DFT results

## HgZnPb2Bi4 (space group I-4, no. 82)
DFT-LDA results
wavenumber of the lowest-lying optical phonon at the Brillouin zone centre (negative if imaginary): 12.47 1/cm

## IrNiSi2 (space group Pmm2)
GGA-PBEsol results
wavenumber of the lowest-lying optical phonon at the Brillouin zone centre (negative if imaginary): 128.1 1/cm
electron-phonon coupling parameter: 0.514
mean free path of electrons at 300 K: 8.405 nm

## InAl3P2Sb2 (space group Cm, no. 8), +1% equibiaxial strain in (001)
HSE results
wavenumber of the lowest-lying optical phonon at the Brillouin zone centre (negative if imaginary): 58.02 1/cm

## Mn2SnNi9 (space group P-3m1, no. 164)
GGA-PBEsol results
wavenumber of the lowest-lying optical phonon at the Brillouin zone centre (negative if imaginary): 106.0 1/cm

## Rb2Li2TeSe (space group Imma, no. 74), under uniaxial strain of +2% in the [001] direction, other dimensions fixed
r²SCAN results
wavenumber of the lowest-lying optical phonon at the Brillouin zone centre (negative if imaginary): 54.56 1/cm
average high-frequency dielectric constant: 3.906
long-wavelength index of refraction (isotropic average): 1.976

## Li2GeSe3 (space group Imm2, no. 44), (001) plane strained biaxially by +2%, remaining dimensions unchanged
r²SCAN results
wavenumber of the lowest-lying optical phonon at the Brillouin zone centre (negative if imaginary): 56.73 1/cm

## WNbS4 (space group P-6m2, no. 187)
GFN1-xTB (tight binding) results
wavenumber of the lowest-lying optical phonon at the Brillouin zone centre (negative if imaginary): 14.79 1/cm

## ZrPtSe3Te (space group P3m1, no. 156)
r2SCAN+D3(BJ) results
wavenumber of the lowest-lying optical phonon at the Brillouin zone centre (negative if imaginary): 25.99 1/cm

## Hf2V3Ni (space group R-3m, no. 166), keeping the Ta2V3Ni lattice
PET-OMat-S (machine-learned potential) results
wavenumber of the lowest-lying optical phonon at the Brillouin zone centre (negative if imaginary): 128.6 1/cm

## MgCu2SiTe3Se (space group Cm)
GGA-PBEsol results
wavenumber of the lowest-lying optical phonon at the Brillouin zone centre (negative if imaginary): 44.65 1/cm

## KMgBi (space group P4/nmm, no. 129), at 4 gigapascals
PET-MAD-S 1.6 (machine-learned potential) results
wavenumber of the lowest-lying optical phonon at the Brillouin zone centre (negative if imaginary): 62.49 1/cm
mean phonon thermal conductivity κph at a temperature of 300 K: 6.528 W/(m K)
lattice thermal conductivity perpendicular to the c axis at 300 K: 8.140 W/(m K)
lattice thermal conductivity κL along c at 300 K: 3.304 W/(m K)
average lattice thermal conductivity of the isotopically pure crystal at 300 K: 6.654 W/(m K)
expt.: KMgBi (P4/nmm) at ambient pressure: thermal conductivity 0.929 W/(m K) (single crystal, along c, 300 K, steady-state heater and sink), thermal conductivity 3.4 W/(m K) (single crystal, in the basal plane, 300 K, steady-state heater and sink)

## Ti3Pt3Ge2Pb (space group I-4m2, no. 119)
GGA-PBEsol results
wavenumber of the lowest-lying optical phonon at the Brillouin zone centre (negative if imaginary): 66.79 1/cm

## ZrPtCu2 (space group Cmcm, no. 63)
GGA-PBEsol results
wavenumber of the lowest-lying optical phonon at the Brillouin zone centre (negative if imaginary): 78.68 1/cm

## Nb2Pd3 (space group Immm, no. 71), -1.5% strain applied along the [010] axis
GGA-PBEsol results
wavenumber of the lowest-lying optical phonon at the Brillouin zone centre (negative if imaginary): 94.96 1/cm

## TiIrCuAl6 (space group P4mm, no. 99)
GGA-PBEsol results
wavenumber of the lowest-lying optical phonon at the Brillouin zone centre (negative if imaginary): 82.84 1/cm

## Ta5Fe (space group P4/mmm, no. 123), -1.2% equibiaxial strain in (100)
r²SCAN results
wavenumber of the lowest-lying optical phonon at the Brillouin zone centre (negative if imaginary): 64.46 1/cm

## InAlPAs (space group P3m1, no. 156), +3% shear, axes [1-100] and [0001]
GGA-PBEsol results
wavenumber of the lowest-lying optical phonon at the Brillouin zone centre (negative if imaginary): 40.25 1/cm

## Ca2ZnNi2 (space group Immm)
PET-OMat-S (machine-learned potential) results
wavenumber of the lowest-lying optical phonon at the Brillouin zone centre (negative if imaginary): 116.6 1/cm

## Ba2AgCu (space group R3m, no. 160), -3% equibiaxial strain in (11-20)
GGA-PBEsol results
wavenumber of the lowest-lying optical phonon at the Brillouin zone centre (negative if imaginary): 47.39 1/cm

## ZrTa2Ga4 (space group I4/mmm, no. 139)
GGA-PBEsol results
wavenumber of the lowest-lying optical phonon at the Brillouin zone centre (negative if imaginary): 71.92 1/cm
ρph(300 K) in the ab plane: 36.41 micro-ohm cm
ρc (phonon-limited, 300 K): 35.72 micro-ohm cm
electron-phonon coupling parameter: 0.200
mean free path of electrons at 300 K: 10.83 nm

## TiCuGaAl (space group Pmmm, no. 47)
HSE results
wavenumber of the lowest-lying optical phonon at the Brillouin zone centre (negative if imaginary): 133.0 1/cm

## Cd3ZnS2Te2 (space group Pmm2, no. 25)
GGA-PBEsol results
wavenumber of the lowest-lying optical phonon at the Brillouin zone centre (negative if imaginary): 29.81 1/cm

## COS (carbon oxysulfide) (space group R3m, no. 160)
DFT-LDA results
wavenumber of the lowest-lying optical phonon at the Brillouin zone centre (negative if imaginary): 116.2 1/cm

## PbGe2F6 (space group C2/m, no. 12)
GGA-PBEsol results
wavenumber of the lowest-lying optical phonon at the Brillouin zone centre (negative if imaginary): -29.49 1/cm
average high-frequency dielectric constant: 3.202
long-wavelength index of refraction (isotropic average): 1.790